r2SCAN+rVV10 gives VTcI6 (Pmn21, no. 31) a density of 5.40 g/cm³, an energy above competing phases of -36 meV/atom and a cohesive energy of 3.03 eV/atom.

PET-OMAD-S (machine-learned potential) gives CaMg2SbAs (P-3m1, no. 164) ((2+2) SL) (remark: doubtful) a mean lattice thermal conductivity at 300 K of 3.048 W/(m K), a lattice thermal conductivity across the c axis at 300 K of 3.201 W/(m K), a lattice thermal conductivity along the c axis at 300 K of 2.741 W/(m K) and a mean lattice thermal conductivity at 300 K with a single isotope of each element of 3.072 W/(m K).

RPBE gives BaIn4 (I4/mmm) a volume of 32.9 Å³/atom.

HSE06, with the vacuum from r2SCAN+rVV10 gives the (0001) surface plane of ScZnAsO (R-3m, no. 166) a surface ionisation energy by HSE06 of 3.29 eV and a surface electron affinity by HSE06 of 2.28 eV.

LDA predicts that cubic ZrC (shear strain of +3.38% between the [110] and [001] directions) has a density of states within about 0.2 eV of the Fermi level of 0.153 states/eV per atom, a mean Fermi velocity of 5.385 10⁵ m/s, an energy relative to the unstrained cell of 7.178 meV/atom and a shear stress of 5.408 GPa.

r2SCAN predicts that Ac2Th2O6Te (I4/mmm, no. 139) has a mean electron mass of 0.82 m_e.

HSE06 predicts that Na3YCl6 (Fm-3m) has a calculated band gap of 5.20 eV.

r2SCAN gives LaHI2 (P63/mmc, no. 194) (temperature: 300, carriers: holes, doping: 19) a share of polar phonons in the pure crystal's scattering of holes at 300 K of 92 %, a holes' deformation potential of 1.0 eV and an electronic permittivity, as AMSET was given it of 4.8.

PBE predicts that Hf2CP (P-3m1) has a bulk modulus of 181 GPa.

r2SCAN predicts that BaSrTa2O6 (P4/mmm, no. 123) has a density of 8.47 g/cm³, an energy above competing phases of 55 meV/atom, a cohesive energy of 6.81 eV/atom and a states at Fermi level of 0.23 per eV per atom.

PBEsol gives LaCu2Si2 (I4/mmm) a lattice constant a of 4.102 Å, a lattice constant c of 9.848 Å, a density of 6.458 g/cm³ and a mean distance to the nearest neighbour of 2.550 Å. In experiments on it, a = 4.152, c = 9.932 Å (ThCr2Si2 type, powder, 300 K, X-ray diffraction).

optB88-vdW gives IrCuGa2 (P4/mmm, no. 123) (remark: doubtful: it relaxed to a cell whose proportions differ from the given one's by over 8%) an energy of formation of -0.16 eV/atom.

PBE0 predicts that AgNbMoO6 (P21) has a calculated band gap of 4.46 eV.

r2SCAN gives cubic BAs ((001) plane strained biaxially by -1.5%) a hole mass (harmonic mean over directions) of 0.216 m_e, an energy relative to the unstrained cell of 6.965 meV/atom and a mean in-plane stress, positive in tension of -5.220 GPa.

r2SCAN+rVV10 predicts that Na2BaAg2Se3 (P4mm, no. 99) has an energy of formation of -1.04 eV/atom.

r2SCAN gives Li2GeO3 (P21/c, no. 14) a volume of 11.0 Å³/atom. In the lab, Li2GeO3 (Cmc21) shows a volume of 10.66 Å³/atom (diffraction).

r2SCAN+U+rVV10 predicts that CsBaCrF5 (I4/mmm, no. 139) has an energy of formation of -3.31 eV/atom.

r2SCAN+U predicts that SrNdCrO4 (I4mm, no. 107) has a volume of 13.0 Å³/atom.

r2SCAN gives BiSI (I4/m, no. 87) a calculated band gap of 1.84 eV. When BiSI (Pnma) is measured, the band gap is 1.59 eV.

PBE+D3(BJ) gives a two-dimensional structure of MoSeTe (parallel bilayer, Te-on-Se stacking) a binding energy of the two layers of 0.365 J/m².

r2SCAN predicts that Ni3In2Se2 (R-3m, no. 166) has a volume of 17.1 Å³/atom.

the Bethe-Salpeter equation (on r2SCAN's bands) gives CsPdBr3 (C2/m, no. 12) a binding energy of the lowest singlet exciton by the Bethe-Salpeter equation of 1.386 eV, a height of the first bright exciton above the lowest singlet of 875 meV, a total oscillator strength of the first bright exciton of 0.20 per nm³, a best-polarised oscillator strength of the first bright exciton of 0.6 per nm³ and a height of the lowest singlet exciton above the lowest triplet of 511.9 meV.

r2SCAN+rVV10 gives Tl2WO4 (F-43m) a volume of 18.8 Å³/atom.

PET-OMAD-S (machine-learned potential) gives TiWHfC (P-6m2, no. 187) (remark: without LO-TO splitting) a top optical phonon of 652 cm-1.

LAK gives K4CdSb2 (R-3m, no. 166) a volume of 46.1 Å³/atom.

r2SCAN gives SrCuGe3 (I4mm) a net moment of 0.00 μB/atom.

HSE06 gives Na3V5O14 (P31m) a calculated band gap of 3.64 eV.

r2SCAN+D4, averaged at 300 K gives gamma-GaSe a mean hole mass of 0.40 mₑ. In experiments on GaSe (phase not stated), the hole mass is 0.5 m_e (density-of-states, approximate value, p-type, Hall constant).

r2SCAN+U gives Sr2HgNi2O5 (P-3m1, no. 164) a largest atomic moment of 1.58 μB, a magnetisation of 0.00 T and a lead of parallel spins over the best other order of -4 meV per magnetic atom.

r2SCAN+rVV10 gives CaLaAs (I4/mmm, no. 139) a net moment of 0.00 μB/atom.

r2SCAN+rVV10 gives AgBi2Se3Cl (P21/m, no. 11) a volume of 25.4 Å³/atom. Measurements on it find a volume of 25.25 Å³/atom (diffraction).

r2SCAN+rVV10 predicts that tetragonal ZrOS (P4/nmm) has a volume of 13.7 Å³/atom. Measurements on ZrOS (P213) find a volume of 15.40 Å³/atom (diffraction).